{"compound": "RbLu(SO4)2", "space_group": "P2/c", "system": "at 600 K", "method": "r2SCAN meta-GGA", "median group velocity v_g of the heat carriers [km s⁻¹]": 2.1}
{"compound": "Y5Pd2Bi", "space_group": "I4/mcm", "method": "r2SCAN meta-GGA", "Bi 6p PDOS per atom integrated over occupied states": 3.8, "barycentre of the filled part of the Bi 6p band referenced to the Fermi energy [eV]": -3.09}
{"compound": "GdAl0.125Sc0.875O3", "space_group": "Pnma", "system": "random alloy", "method": "r2SCAN meta-GGA", "average Al–O nearest-neighbor distance [Å]": 1.97, "average Sc–O nearest-neighbor distance [Å]": 2.10}
{"compound": "MgPb4S4Se", "space_group": "#12", "system": "(010) surface, thickness t = 8.2 Å", "method": "r²SCAN+SOC", "remark": "doubtful: it includes the strain energy of another functional's geometry", "surface energy σ [J m⁻²]": 0.27}
{"compound": "Fddd TiSi2(111) on C2/m Al2O3(100)", "method": "r²SCAN+rVV10", "closest atomic contact across the interface [Å]": 2.80, "interface dipole potential step ΔV [eV]": 0.332}
{"compound": "Ra2CeNbO6", "space_group": "#12", "method": "r²SCAN+U", "O 2p PDOS per atom integrated over occupied states": 4.9, "normalized first moment of the occupied O 2p projected density of states about the VBM [eV]": -4.45}
{"compound": "Sr2MgPd2Zn", "space_group": "Ibam", "method": "r2SCAN meta-GGA", "remark": "metallic, and in good metals electrons carry most of the heat", "Pugh's ductility index (B/G)": 2.17, "longitudinal sound velocity [km s⁻¹]": 3.49, "transverse wave speed c_T [km s⁻¹]": 1.86, "average acoustic velocity [km s⁻¹]": 2.08, "T_D [K]": 213, "κ_ph,min [W/(m·K)]": 0.48}
{"compound": "CsZr6GaSi9Te2", "space_group": "#25", "method": "r²SCAN+rVV10", "heat of formation [eV per atom]": -0.78}
{"compound": "Mg2SiSe4", "space_group": "#121", "system": "at T = 300 K", "method": "r²SCAN+rVV10", "3rd-order/2nd-order force ratio in percent for thermal displacements with classical statistics": 18, "percent of heat-carrying phonon scattering due to four-phonon processes": 12, "100 × κ_C/(κ_P + κ_C)": 2}
{"compound": "VB4O7", "space_group": "#63", "system": "at T = 300 K", "method": "r²SCAN+U", "Λ_median of heat-carrying phonons [nm]": 120, "median group velocity v_g of the heat carriers [km s⁻¹]": 5.5, "median heat-carrier lifetime [ps]": 19}
{"compound": "ZnO (zinc(II) oxide)", "space_group": "#160", "system": "holes", "method": "r²SCAN+SOC", "remark": "The undoped crystal's own electrons and holes change the coefficient by 10 μV/K or more up to 10¹⁸ per cm³ at 900 K, and the second set's often at heavier doping and lower temperature too. Those values hang on the gap, and on giving electrons and holes the same relaxation time. r2SCAN usually makes a gap too narrow. HSE06 gives these bands a gap of 2.47 eV", "S (300 K, doping 1e+18 cm⁻³) [μV K⁻¹]": 634, "S (300 K, doping 1e+19 cm⁻³) [μV K⁻¹]": 438, "S (300 K, doping 1e+20 cm⁻³) [μV K⁻¹]": 252, "S (300 K, doping 1e+21 cm⁻³) [μV K⁻¹]": 102}
{"compound": "AgSbF6", "space_group": "R-3", "system": "at 12 GPa", "method": "PET-MAD-S 1.6 (machine-learned potential)", "volume [Å^3/atom]": 12.0, "measured": "AgSbF6 (Ia-3) at ambient pressure: volume = 14.70 Å³/atom (diffraction)"}
{"compound": "wurtzite InSb", "space_group": "P63mc", "system": "Mg on In's site", "method": "HSE06 hybrid DFT", "(−/0) defect level above the top of the valence band [eV]": 0.03, "(−/0) defect level below the bottom of the conduction band [eV]": 0.34, "measured": "InSb (F-43m): defect level above the valence band = 0.0099 eV (for Mg, acceptor)"}
{"compound": "CrGe2F6", "space_group": "#15", "method": "r²SCAN+U+rVV10", "formation energy relative to the convex hull [meV per atom]": 202, "mass per unit volume [g/cm^3]": 3.50}
{"compound": "MgMoRh6", "space_group": "#123", "method": "r2SCAN meta-GGA", "electric field gradient (EFG) V_zz at magnesium nuclei [×10²¹ V/m²]": 0.21, "η_Q(Mg)": 0.00, "absolute value of eQV_zz/h at the magnesium nucleus [MHz]": 0.990, "frequency of the uppermost Mg NQR line [MHz]": 0.297, "electric field gradient (EFG) V_zz at molybdenum nuclei [×10²¹ V/m²]": -2.94, "η_Q(Mo)": 0.00}
{"compound": "AgCu2TeSe4", "space_group": "#121", "method": "r²SCAN+rVV10", "interband part of Im ε(ω) at a photon energy of 3 eV": 6.1, "interband part of Im ε(ω) at a photon energy of 5 eV": 6.0}